DFT results

* ZrScP₄ in P6/mmm: r²SCAN volume per atom 16.5 A^3/atom
* ScCr₂Ga₄ in I4/mmm: r²SCAN volume per atom 15.8 A^3/atom
* BOYS in R3̄: HSE volume per atom 13.2 A^3/atom
* GeSiO₃ in R3̄: r²SCAN (remark: doubtful) volume per atom 12.6 A^3/atom
* Cs2NaLiSe2 in P-4m2: DFT-LDA volume per atom 29.1 A^3/atom
* tin diselenide in I4̄2d: r²SCAN+rVV10 volume per atom 30.5 A^3/atom [measured: SnSe2 (P-3m1): volume 25.74 Å³/atom (diffraction)]
* TlSmS₂ in R3̄m: r²SCAN+rVV10 volume per atom 26.8 A^3/atom
* Sr₀.₃₇₅Ba₀.₆₂₅Cu₂O₂ in I4₁/amd, configurationally random alloy: r²SCAN volume per atom 15.8 A^3/atom
* BaPd₂GaAl in P4/nmm: r²SCAN volume per atom 21.5 A^3/atom
* beta-NaTiO(PO₄): r²SCAN volume per atom 13.0 A^3/atom
* Rb2K3NaBr6 in C2/m: r²SCAN+rVV10 volume per atom 35.2 A^3/atom
* MnBAsO in Pmc21: GGA-PBEsol volume per atom 13.2 A^3/atom
* LaRhP in P6₃/mmc: SevenNet-0 (machine-learned potential) volume per atom 20.6 A^3/atom
* Rb₂TeSe₄ in C2/m: r²SCAN+rVV10 volume per atom 31.9 A^3/atom
* LiMnSb in P4/nmm: HSE (remark: not the ground state; doubtful) volume per atom 23.8 A^3/atom
* Cr₅P₄ in I4/m: r²SCAN volume per atom 14.6 A^3/atom